DFT results

CuGaGeS4 (space group I-4) by r2SCAN → occupied Ge 4s band centre relative to the VBM -10.33 eV, 4p-projected electron count per Ge site in the occupied bands 2.2, 3p-projected electron count per S site in the occupied bands 4.6, occupied S 3p band centre relative to the VBM -3.34 eV
HfAuF6 (space group Fm-3m) by LDA (remark: doubtful: it includes the strain energy of another functional's geometry) → heat of formation -2.72 eV atom⁻¹
VB2 (10-11) grown on Li3Sb (111) by r2SCAN+rVV10 (remark: this method failed a lab check: work of separation) → interface separation energy 1.36 J m⁻²
Mg(O2)F2 (space group C2/m) by r2SCAN+rVV10 → band gap pressure coefficient 108 meV/GPa, calculated change in band gap per unit volumetric strain -1.94 eV, calculated volume deformation potential of the minimum direct band gap -0.97 eV, log-log slope of magnetic moment versus volume 0.01, bulk modulus −V(∂P/∂V) 18.0 GPa
Ca8RhAu2 (space group C2/m) by r2SCAN → g(EF) 0.71 per eV per atom
K6MnS4 (space group P6_3mc) by r2SCAN+rVV10 → shear elastic modulus 12.6 GPa, tensile modulus 32.5 GPa, Poisson's ratio σ 0.29, density 2.19 g cm⁻³, bulk modulus −V(∂P/∂V) 25.7 GPa, Ranganathan–Ostoja-Starzewski anisotropy index 0.10
SrCu3S2O2 (space group Amm2) by MACE-MPA-0 (machine-learned potential) (remark: doubtful: the cell and its end members may not have kept one structure) → energy of mixing ΔE_mix (reference states: SrCu3O4 and SrCu3S4, both in space group Cmmm) 103.6 meV atom⁻¹
stannite copper zinc germanium sulfide by r2SCAN → frequency of the highest phonon mode 392 cm^-1, ωLO,max at Γ 386 cm^-1, centroid of the phonon DOS 213 cm^-1, Debye temperature from the mean phonon frequency 408 K, width of the widest forbidden frequency range between phonon bands 71 cm^-1, vibrational zero-point energy 39.5 meV atom⁻¹; vs lab value: Debye temperature = 340 K (polycrystal, from elastic constants, from ultrasonic pulse-echo speeds of sound)
AgCu2F4 (space group C2/c) by r2SCAN+U → principal EFG component Vzz at the Ag site 6.95 ×10²¹ V/m², asymmetry parameter of the electric field gradient at Ag 0.65
RbTiBr3 (space group P63/mmc) by PBEsol → heat of formation -1.51 eV atom⁻¹
MgCoIn2 (space group Cmcm) by r2SCAN → volume 19.1 Å^3/atom
KTbMo2O8 (space group Pbcn) by r2SCAN → shear elastic modulus 18.5 GPa, tensile modulus 47.3 GPa, Poisson's ratio σ 0.28, density 4.61 g cm⁻³, bulk modulus −V(∂P/∂V) 30.3 GPa, Ranganathan–Ostoja-Starzewski anisotropy index 1.5